| Compound | Space group | Case | Method | Remark | Result | measured |
|---|---|---|---|---|---|---|
| PdTlLiO4 | #74 | - | DFT (r2SCAN) | - | average volume of lithium atoms by Bader partitioning 3.9 Å3; average volume of thallium atoms by Bader partitioning 16.4 Å3; average volume of palladium atoms by Bader partitioning 11.0 Å3; average volume of oxygen atoms by Bader partitioning 15.0 Å3 | - |
| Be6S5O | P31m | -0.8% biaxial strain in the (0001) plane | PBEsol+D3(BJ) | - | minimum optical phonon frequency ω_min at the Γ point (imaginary modes negative) 169.5 1/cm; ⟨ε_∞⟩ 5.420; n_∞ (orientational average) 2.328; birefringence n_∥ − n_⊥ relative to the optic axis 0.024 | - |
| YLa3O | #221 | at a pressure of 2 GPa | DFT (r2SCAN) | - | minimum optical phonon frequency ω_min at the Γ point (imaginary modes negative) 86.45 1/cm | - |
| ZnAg4 | #166 | - | DFT (r2SCAN) | - | interband part of Im ε(ω) at a photon energy of 0.5 eV 32; interband part of Im ε(ω) at a photon energy of 0.75 eV 23; interband part of Im ε(ω) at a photon energy of 1 eV 20; interband part of Im ε(ω) at a photon energy of 1.25 eV 19; interband part of Im ε(ω) at a photon energy of 1.5 eV 10; interband part of Im ε(ω) at a photon energy of 2 eV 4.8 | - |
| MnMg2LiO4 | #119 | - | hybrid DFT (HSE06) | - | computed E_g (one spin channel) 4.86 eV | - |
| Rh6Zr5Sc(010) | #65 | 13.8-Å-thick slab | DFT-PBEsol | - | density of states within about 0.2 eV of the Fermi energy 0.643 states/eV per atom | - |
| SnOs2Ti | #225 | - | DFT (r2SCAN) | - | mean atomic volume 15.5 Å^3/atom | - |
| Al3HfSi | #63 | - | DFT (r2SCAN) | - | formation energy -0.30 eV per atom | - |
| ScY2As3 | #164 | - | DFT (r2SCAN) | - | shear elastic modulus 57.7 GPa; Young's modulus E 141 GPa; Poisson's ratio ν 0.22; ρ 5.32 g/cm^3; B 84.3 GPa; universal anisotropy 0.38 | - |
| Mo2MgBa3O9 | #5 | - | hybrid DFT (HSE06) | - | high-frequency dielectric constant 5.19; refractive index (RI) 2.28; optical anisotropy Δn 0.055; R (below E_g) 0.152; electronic polarizability volume 28.1 Å³ per formula unit | - |
| InFeBiTe4 | #14 | - | r2SCAN+rVV10 | - | highest magnetic moment on any atom 3.30 Bohr magnetons; net magnetization 0.00 T; energy by which FM order is favored over the best competing order -76 meV per magnetic atom | - |
| Mg2CaAs2 | #164 | interstitial Mg (Mg(i)), at the defect's most favorable μ limit | r2SCAN with HSE06 band edges | further charges may be stable | E_form at the VBM (q = +2) -0.52 eV; E_form at the VBM (q = +1) 1.28 eV; E_form at the VBM (q = 0) 3.16 eV | - |
| MoO5P | #85 | - | hybrid DFT (HSE06) | - | computed E_g^dir 2.76 eV | - |
| In2Mg3S6 | #146 | T = 300 K | r2SCAN+rVV10 | - | phonon frequency at 50% of cumulative κ_lat (grain size 100 nm) 49 1/cm; phonon frequency at 90% of cumulative κ_lat (grain size 100 nm) 156 1/cm | - |
| Ga6Ca5O14 | #36 | Ca-site La (La(Ca)), Wyckoff position 4a (0, 0.03, 0) | hybrid DFT (HSE06) | - | E(+/0) - E_VBM 4.86 eV; E_CBM - E(+/0) 0.05 eV | - |
| vanadium dioxide(M1) | #14 | - | hybrid DFT (HSE06) | - | computed energy gap 1.25 eV | band gap 0.7 eV (monoclinic, low-temperature semiconducting phase) |
| thallium(I) arsenate(10-10) | #173 | Tl-terminated, with O and Tl beneath, from the bulk band edges | hybrid DFT (HSE06) | - | surface IP 5.81 eV | - |
| antimony telluroiodide | #12 | - | r2SCAN+rVV10 | - | mean atomic volume 35.7 Å^3/atom | volume 34.63 Å³/atom (diffraction) |
| sodium trichloride | #223 | - | DFT (r2SCAN) | - | Cl 3p projected DOS at the Fermi level (states/eV per Cl atom) 0.47 | - |
| AuPdY2 | #123 | - | DFT (r2SCAN) | - | volume-normalized absorption cross section of a small nanosphere in water (400–700 nm) 33 μm²/μm³; volume-normalized absorption cross section of a small nanosphere in water (700–1350 nm) 7.7 μm²/μm³ | - |
| PtMoNb14 | #123 | - | DFT (r2SCAN) | - | ε′(633 nm) -10; ε_2 at 633 nm 29 | - |
| bixbyite indium(III) oxide | #206 | O-site C next to In-site Ge (C(O)–Ge(In)) | hybrid DFT (HSE06) | - | net spin moment at charge +3 0 Bohr magnetons | - |
| O2SnF5 | #5 | - | r2SCAN+rVV10 | - | net magnetization 0.11 T | - |
| Hg2AgPd3 | #65 | - | DFT (r2SCAN) | - | number of electrons in occupied 4d states per Pd atom 9.6; palladium 4d band centre (filled states only, Fermi level at zero) -2.32 eV; number of electrons in occupied 4d states per Ag atom 9.9; silver 4d band centre (filled states only, Fermi level at zero) -4.37 eV; number of electrons in occupied 5d states per Hg atom 9.9; mercury 5d band centre (filled states only, Fermi level at zero) -7.55 eV | - |